Computed values

When PbGeS3 (monoclinic, P21/c) is measured, the density is 5.05 g/cm³. When orthorhombic PbGeS3 (space group Cmce, #64) is calculated with r2SCAN meta-GGA, the crystal density is 4.58 g cm⁻³, the decomposition energy (negative if stable) is 28 meV/atom and the atomisation energy per atom is 3.63 eV per atom.

When BeC2N4H2 (space group I-4) is calculated with DFT (PBE), the crystal density is 0.65 g cm⁻³ and the atomisation energy per atom is 5.23 eV per atom.

When a sheet of Al2GeI2 (two layers, turned 180°, I over I) is calculated with PBE+D3(BJ), the mean density of states in a window of roughly ±0.2 eV centred on EF is 0.213 states/eV per atom and the bilayer binding energy is 0.190 J m-2.

When orthorhombic Tl2TeO3 (thallium(I) tellurite) (space group Pna2_1, #33) is calculated with r2SCAN+rVV10, the crystal density is 8.16 g cm⁻³ and the atomisation energy per atom is 3.63 eV per atom.

We ran GFN1-xTB (tight binding) on 2H-carborundum (under 3 GPa) and found that its lowest q = 0 optical phonon frequency ν_opt (minus sign if imaginary) is 231.7 cm^-1.

We ran r2SCAN+rVV10 on Cs2NiI4 (space group P21/m) and found that its crystal density is 4.49 g cm⁻³, its decomposition energy (negative if stable) is 26 meV/atom and its atomisation energy per atom is 2.90 eV per atom.

We ran PET-OMAD-S (machine-learned potential) on rhombohedral InAlN2 (space group R3m, #160) (remark: without LO-TO splitting) and found that its highest-frequency Γ mode without LO–TO splitting is 713 cm^-1.

When monoclinic AuSiAs (space group Cc, #9) is calculated with HSE06 hybrid DFT, the calculated electronic band gap is 0.7 eV.

When rhombohedral CsBiS2 (space group R-3m, #166) is calculated with r2SCAN+rVV10, the G is 24 GPa and the Young's modulus of elasticity is 60 GPa.

When monoclinic Nb9O18I10 (space group C2/m, #12) (NSP calculation) is calculated with r2SCAN+rVV10, the average volume per atom is 22 A^3/atom.

We ran r2SCAN meta-GGA on cubic TlSbSe2 (space group Fd-3m, #227) and found that its formation energy from the elements is -0.4 eV per atom.

We ran PET-OMAD-S (machine-learned potential) on cubic KNa3Cl4 (space group Pm-3m, #221) and found that its bulk modulus B is 23 GPa.

We ran r2SCAN meta-GGA on orthorhombic KScBr4 (space group Cmc2_1, #36) and found that its crystal density is 3.36 g cm⁻³, its decomposition energy (negative if stable) is 51 meV/atom and its atomisation energy per atom is 3.64 eV per atom.

We ran SCC-DFTB (tight binding) on 3C-metallic silver and found that its mean density of states in a window of roughly ±0.2 eV centred on EF is 0.337 states/eV per atom and its average vF is 11.67 10⁵ m/s.

We ran DFT (PBEsol) on CrB-type niobium monoboride (ε = +1% along [010], all other strain components zero) (remark: without LO-TO splitting) and found that its highest-frequency Γ mode without LO–TO splitting is 623 cm^-1.

When BeTe (F-43m) is measured, the C11 is 89 GPa (film, Raman frequencies of folded acoustic phonons). We ran PET-OMAD-S (machine-learned potential) on cubic BeTe (beryllium telluride) (space group F-43m, #216) and found that its Hill-averaged shear modulus GH is 38.52 GPa, its Hill-averaged Young's modulus is 94.69 GPa, its elastic stiffness c11 is 94.39 GPa, its elastic stiffness c12 is 40.23 GPa, its elastic stiffness c44 is 48.78 GPa and its Poisson's ratio (Hill) is 0.229.

We ran DFT (PBE) on tetragonal InGaB2N4 (space group I-4, #82) (remark: doubtful: it includes the strain energy of another functional's geometry) and found that its formation energy from the elements is -0.4 eV per atom.

When monoclinic NaFeF4 (sodium tetrafluoroferrate(III)) (space group P2_1/c, #14) is calculated with a study of an altermagnet's splitting in HSE06 (with r2SCAN+U's k-mesh correction), the mean AM spin splitting at the HSE06 level is 0.016 eV.

Experiment gives YbAu2 (I4/mmm) a volume of 19.53 Å³/atom (diffraction). When tetragonal YbAu2 (space group I4/mmm, #139) is calculated with r2SCAN+rVV10, the average volume per atom is 20 A^3/atom.

We ran r2SCAN+rVV10 on monoclinic WMoS4 (space group Cm, #8) (remark: doubtful: it includes the strain energy of another functional's geometry) and found that its formation energy from the elements is -1.0 eV per atom.

We ran r2SCAN meta-GGA on ZnHgSSe (space group P3m1) (at 1 GPa) and found that its calculated Eg (direct) is 0.678 eV.

We ran HSE06 hybrid DFT on O3-potassium chromite and found that its highest magnetic moment on any atom is 2.49 μ_B, its net magnetization is 0.00 T and its ferromagnetic stabilization energy relative to the lowest competing magnetic order is -10 meV per magnetic atom.

Experiment gives ZrNCl (R-3m) a smallest direct gap of 3.4 eV (at an unstated temperature, by optical absorption). We ran HSE06 hybrid DFT on alpha-zirconium chloronitride and found that its calculated lowest direct bandgap is 2.91 eV.

When ZrNi2Ga (Fm-3m) is measured, the volume is 14.21 Å³/atom (diffraction). When Heusler ZrNi2Ga (space group Fm-3m, #225) is calculated with DFT-LDA, the average volume per atom is 13 A^3/atom.

In the lab, HgS (hexagonal, P3121) shows a band gap of 2.0 eV (300 K). When orthorhombic HgS (mercury(II) sulfide) (space group Cmcm, #63) is calculated with HSE06 hybrid DFT, the calculated electronic band gap is 2.6 eV.

When Hg3SO4 (space group P-1) is calculated with r2SCAN+D4, the crystal density is 8.07 g cm⁻³ and the decomposition energy (negative if stable) is 16 meV/atom.

We ran r2SCAN meta-GGA on hexagonal Sr2PdSiC6 (space group P-6m2, #187) and found that its solar absorptance αs (flat surface) is 42 %, its localized surface plasmon resonance quality factor −ε1/ε2 at 800 nm is 1.15, its R at 800 nm is 65 %, its visible light transmittance of a film 10 nm thick is 64 % and its ΔR between polarizations at 800 nm is 52 points.

We ran PBEsol with the coupling to phonons on Ti2InN (space group R-3m) and found that its Sommerfeld coefficient is 9.86 mJ/(mol K²).

When rhombohedral BaPoO3 (space group R3c, #161) is calculated with HSE06 hybrid DFT, the formation energy from the elements is -1.8 eV per atom.

When monoclinic aluminum orthoniobate is calculated with r2SCAN meta-GGA, the crystal density is 4.33 g cm⁻³, the decomposition energy (negative if stable) is -27 meV/atom and the atomisation energy per atom is 6.66 eV per atom.

We ran HSE06@PBE on monoclinic Mo4Te7S (space group Cm, #8) and found that its calculated Eg (direct) is 1.171 eV.

We ran DFT (PBEsol) on BeHgS2 (space group P3m1) (remark: without LO-TO splitting) and found that its highest-frequency Γ mode without LO–TO splitting is 582 cm^-1.